DFT-PBEsol gives delta-yttrium dihydride a phonon-limited resistivity at 300 K along the best direction of 12.83 μΩ cm, a ratio of the highest to the lowest resistivity by direction of 1.00, a phonon-limited resistivity at 77 K by Ziman's formula of 1.65 μΩ cm, a rise of the phonon-limited resistivity with temperature at 300 K of 0.416 % per K, a Drude lifetime of the electrons at 300 K of 17.7 fs and a plasma energy in PBEsol of 4.64 eV. Experimentally, YH2 (Fm-3m) has a plasma energy of 4.45 eV (film, ellipsometry).
DFT-PBEsol predicts that trigonal K3H [P-3m1] has a phonon-limited resistivity at 300 K along the best direction of 7.51 μΩ cm, a ratio of the highest to the lowest resistivity by direction of 115.96, a phonon-limited resistivity at 77 K by Ziman's formula of 1.71 μΩ cm, a rise of the phonon-limited resistivity with temperature at 300 K of 0.41 % per K, a Drude lifetime of the electrons at 300 K of 50.6 fs and a plasma energy in PBEsol of 2.93 eV.
DFT-PBEsol gives B2 TiOs [Pm-3m] a phonon-limited resistivity at 300 K along the best direction of 3.88 μΩ cm, a ratio of the highest to the lowest resistivity by direction of 1.00, a phonon-limited resistivity at 77 K by Ziman's formula of 0.38 μΩ cm, a rise of the phonon-limited resistivity with temperature at 300 K of 0.40 % per K, a Drude lifetime of the electrons at 300 K of 58.3 fs and a plasma energy in PBEsol of 4.65 eV.
DFT-r2SCAN gives rock-salt titanium nitride a phonon-limited resistivity at 300 K along the best direction of 16.49 μΩ cm, a ratio of the highest to the lowest resistivity by direction of 1.00, a phonon-limited resistivity at 77 K by Ziman's formula in r2SCAN of 1.19 μΩ cm, a rise of the phonon-limited resistivity with temperature at 300 K in r2SCAN of 0.435 % per K, a Drude lifetime of the electrons at 300 K in r2SCAN of 4.8 fs and a plasma energy in r2SCAN of 7.86 eV. Experimentally, it has a plasma energy of 7 eV.
DFT-PBEsol gives tetragonal Li2Zn2Ge [I41/amd] a phonon-limited resistivity at 300 K along the best direction of 26.53 μΩ cm, a ratio of the highest to the lowest resistivity by direction of 1.41, a phonon-limited resistivity at 77 K by Ziman's formula of 5.49 μΩ cm, a rise of the phonon-limited resistivity with temperature at 300 K of 0.36 % per K, a Drude lifetime of the electrons at 300 K of 7.6 fs and a plasma energy in PBEsol of 4.69 eV.
DFT-PBEsol gives rhombohedral RhPt3Al3Si [R3] a phonon-limited resistivity at 300 K along the best direction of 34.29 μΩ cm, a ratio of the highest to the lowest resistivity by direction of 1.04, a phonon-limited resistivity at 77 K by Ziman's formula of 5.73 μΩ cm, a rise of the phonon-limited resistivity with temperature at 300 K of 0.37 % per K, a Drude lifetime of the electrons at 300 K of 33.3 fs and a plasma energy in PBEsol of 2.04 eV.
DFT-r2SCAN predicts that LiYCu2Ga2 [Cmmm] has a phonon-limited resistivity at 300 K along the best direction of 15.75 μΩ cm, a ratio of the highest to the lowest resistivity by direction of 2.44, a phonon-limited resistivity at 77 K by Ziman's formula in r2SCAN of 4.07 μΩ cm, a rise of the phonon-limited resistivity with temperature at 300 K in r2SCAN of 0.355 % per K, a Drude lifetime of the electrons at 300 K in r2SCAN of 8.2 fs and a plasma energy in r2SCAN of 5.23 eV.
DFT-r2SCAN gives KCu4Se3 [P4/mmm] a phonon-limited resistivity at 300 K along the best direction of 62.49 μΩ cm.
DFT-PBEsol predicts that Y2PoS [R-3m] has a phonon-limited resistivity at 300 K along the best direction of 43.07 μΩ cm, a ratio of the highest to the lowest resistivity by direction of 4.57, a phonon-limited resistivity at 77 K by Ziman's formula of 9.87 μΩ cm, a rise of the phonon-limited resistivity with temperature at 300 K of 0.36 % per K, a Drude lifetime of the electrons at 300 K of 32.9 fs and a plasma energy in PBEsol of 1.60 eV.
DFT-r2SCAN predicts that orthorhombic hafnium monosilicide [Cmcm] has a phonon-limited resistivity at 300 K along the best direction of 10.51 μΩ cm, a ratio of the highest to the lowest resistivity by direction of 1.27, a phonon-limited resistivity at 77 K by Ziman's formula in r2SCAN of 1.57 μΩ cm, a rise of the phonon-limited resistivity with temperature at 300 K in r2SCAN of 0.39 % per K, a Drude lifetime of the electrons at 300 K in r2SCAN of 26.8 fs and a plasma energy in r2SCAN of 3.87 eV.
DFT-PBEsol predicts that tetragonal KRh2As2 [I4/mmm] has a phonon-limited resistivity at 300 K along the best direction of 17.87 μΩ cm, a ratio of the highest to the lowest resistivity by direction of 4.97, a phonon-limited resistivity at 77 K by Ziman's formula of 4.06 μΩ cm, a rise of the phonon-limited resistivity with temperature at 300 K of 0.36 % per K, a Drude lifetime of the electrons at 300 K of 17.2 fs and a plasma energy in PBEsol of 3.41 eV.
DFT-PBEsol gives hexagonal BaTlSn4 [P6/mmm] a phonon-limited resistivity at 300 K along the best direction of 21.30 μΩ cm, a ratio of the highest to the lowest resistivity by direction of 2.35, a phonon-limited resistivity at 77 K by Ziman's formula of 6.00 μΩ cm, a rise of the phonon-limited resistivity with temperature at 300 K of 0.34 % per K, a Drude lifetime of the electrons at 300 K of 5.8 fs and a plasma energy in PBEsol of 5.67 eV.
DFT-PBEsol gives tetragonal LiBaAuBiP [P4/nmm] a phonon-limited resistivity at 300 K along the best direction of 20.19 μΩ cm, a ratio of the highest to the lowest resistivity by direction of 21.52, a phonon-limited resistivity at 77 K by Ziman's formula of 6.66 μΩ cm, a rise of the phonon-limited resistivity with temperature at 300 K of 0.34 % per K, a Drude lifetime of the electrons at 300 K of 11.0 fs and a plasma energy in PBEsol of 3.88 eV.
DFT-PBEsol gives orthorhombic MoMn2B4 [Immm] a phonon-limited resistivity at 300 K along the best direction of 11.42 μΩ cm, a mean spin polarisation of a current that phonons alone scatter of 33 %, a size of the mean spin polarisation of a current that phonons alone scatter of 33 % and a largest spin polarisation along any direction of a current that phonons alone scatter of 46 %.
DFT-PBEsol gives HfZr3Os4 [I4/mmm] a phonon-limited resistivity at 300 K along the best direction of 3.82 μΩ cm and a ratio of the highest to the lowest resistivity by direction of 1.02.